First-principles data

| Compound | Symmetry | Case | Method | Volume per atom [Å3/atom] | observed |
|---|---|---|---|---|---|
| sodium iodide (NaI) | No. 225 | - | DFT (PBE) | 35 | volume 33.90 Å³/atom (diffraction) |
| Mo<sub>2</sub>NbN | No. 129 | - | DFT (r2SCAN) | 13 | - |
| MoSiC<sub>2</sub> | No. 160 | - | DFT (PBEsol) | 11 | - |
| TiFeCsO<sub>4</sub> | No. 216 | - | r²SCAN+U | 22 | - |
| titanium diantimonide (TiSb<sub>2</sub>) | No. 140 | - | DFT (r2SCAN) | 22 | volume 21.51 Å³/atom (293 K, diffraction) |
| MgLu | R-3m | - | PET-OMAD-S (machine-learned potential) | 25 | MgLu (Pm-3m): volume 25.89 Å³/atom (diffraction) |
| Nb<sub>2</sub>Ti | No. 129 | - | DFT (PBE) | 18 | - |
| InCa<sub>2</sub>S<sub>2</sub>I<sub>3</sub> | No. 12 | - | r²SCAN+rVV10 | 34 | - |
| BiSbI<sub>6</sub> | No. 149 | - | PBE+D3(BJ) | 41 | - |
| AlB2-type YB2 | P6/mmm | - | rSCAN | 12 | volume 12.12 Å³/atom (diffraction) |
| K<sub>3</sub>BP<sub>2</sub> | No. 71 | - | DFT (PBE) | 30 | K3BP2 (C2/c): volume 29.20 Å³/atom (diffraction) |
| GeAs2S | Pmn21 | - | r²SCAN+rVV10 | 22 | - |
| WRu<sub>2</sub>Ta<sub>3</sub> | No. 123 | - | DFT (r2SCAN) | 16 | - |
| BePt<sub>2</sub>NaAs | No. 139 | - | r²SCAN+rVV10 | 16 | - |
| AgLuSe<sub>2</sub> | No. 166 | - | hybrid DFT (HSE06) | 24 | - |
| orthorhombic BiSbSe<sub>3</sub> | - | - | r²SCAN+rVV10 | 28 | - |
| FeVB | No. 189 | no spin | DFT (PBE) | 9 | - |
| TiCu2Al | Fm-3m | - | DFT (r2SCAN) | 13 | volume 13.66 Å³/atom (diffraction) |
| Ba4AcSbTe4 | I4/mmm | - | r²SCAN+rVV10 | 42 | - |
| Na<sub>4</sub>Si<sub>3</sub>B<sub>3</sub>O<sub>12</sub>Cl | No. 218 | - | r²SCAN+rVV10 | 12 | - |
| Cr<sub>2</sub>InKF<sub>6</sub> | No. 97 | - | r²SCAN+U | 15 | - |
| Co<sub>2</sub>KSe<sub>2</sub> | No. 62 | - | r²SCAN+rVV10 | 20 | - |
| Mn<sub>2</sub>SbN<sub>3</sub> | No. 36 | - | r²SCAN+rVV10 | 13 | - |
| SrRh2 | Fd-3m | - | PET-OMat-S (machine-learned potential) | 19 | - |